Compound, Symmetry, Case, Functional, Result, lab value
spinel CuRh2S4, Fd-3m, -, DFT (r2SCAN), volume 16.8 A^3/atom, volume 16.76 Å³/atom (diffraction)
trigonal GaZn2Pt3, "P-3m1, trigonal", -, DFT (r2SCAN), reflectance dip wavelength 420 nm; dip reflectivity R_dip 36 %, -
orthorhombic CS2, "Cmce, orthorhombic", at 6 GPa, HSE06+D3, lowest ω_opt(Γ) (< 0 if imaginary) 72.55 cm-1, -
monoclinic La5GeS5, "C2/m, monoclinic", -, r²SCAN+rVV10, partial DOS of La 5d states at E_F per eV and La atom 0.42; partial DOS of La 4f states at E_F per eV and La atom 0.048; partial DOS of Ge 4s states at E_F per eV and Ge atom 0.001; partial DOS of Ge 4p states at E_F per eV and Ge atom 0.12; partial DOS of S 3p states at E_F per eV and S atom 0.029, -
rhombohedral In4CaSrO8, "R3m, rhombohedral", at 600 K, DFT (r2SCAN), cubic-to-harmonic force ratio in percent at classical thermal displacements 26; percent 4-phonon contribution to τ⁻¹ of heat-carrying phonons 9; percentage contribution of tunneling to thermal conductivity 16, -
cubic GaSm3, "Pm-3m, cubic", -, DFT (r2SCAN), superconducting transition temperature for μ* = 0.10 without 4f moments 10 K; superconducting transition temperature for μ* = 0.16 without 4f moments 7.8 K, -
tetragonal ZnBeGe2As4, "I-42m, tetragonal", "Zn-site Al (AlZn), in the growth that favours it most", r²SCAN with HSE06 band edges, "formation energy (charge +1, Fermi level at VBM) -0.21 eV; formation energy (charge 0, Fermi level at VBM) 0.24 eV", -
monoclinic C16H6O8Pb2, "C2/m, monoclinic", free holes, r²SCAN+SOC, thermoelectric power at room temperature and a carrier density of 1e+18 cm⁻³ 608 uV/K; thermoelectric power at room temperature and a carrier density of 1e+19 cm⁻³ 410 uV/K; thermoelectric power at room temperature and a carrier density of 1e+20 cm⁻³ 212 uV/K; thermoelectric power at room temperature and a carrier density of 1e+21 cm⁻³ 34 uV/K, -